Computed values

Q: What does harmonic phonons (r2SCAN+U, with PBEsol+U's Born charges) give for PbFeGe3O7(OH)2·H2O in P2_1/m?
A: The vibrational entropy at 298 K by r2SCAN+U is 323 J/(mol K), the lowest phonon among the waves that double the cell (negative if imaginary) by r2SCAN+U is 34 cm⁻¹, the ratio of the lowest phonon gap's upper edge to its lower (1 if there is no gap) by r2SCAN+U is 1.04, the highest phonon at Γ without the LO shift by r2SCAN+U is 3508 cm⁻¹, the most imaginary phonon (negative, or 0 if there is none) by r2SCAN+U is 0 cm⁻¹ and the lowest optical phonon at Γ (negative if imaginary) by r2SCAN+U is 54 cm⁻¹.

Task: estimate the harmonic phonons (r2SCAN+U, with PBE+U's Born charges) result for wurtzite MnO in P63mc.
Answer: vibrational entropy at 298 K by r2SCAN+U 47.8 J/(mol K), lowest phonon among the waves that double the cell (negative if imaginary) by r2SCAN+U 57 cm⁻¹, ratio of the lowest phonon gap's upper edge to its lower (1 if there is no gap) by r2SCAN+U 1.43, highest phonon at Γ without the LO shift by r2SCAN+U 493 cm⁻¹, most imaginary phonon (negative, or 0 if there is none) by r2SCAN+U 0 cm⁻¹ and lowest optical phonon at Γ (negative if imaginary) by r2SCAN+U 76 cm⁻¹
In the lab, MnO (antiferromagnetic, rhombohedrally distorted rocksalt, Fm-3m) shows a highest zone-centre phonon of 292 cm⁻¹ (single crystal, 5 K, far-infrared reflectivity). In the lab, MnO (manganosite, Fm-3m) shows a standard entropy of 59.7 J/(mol K) (298 K).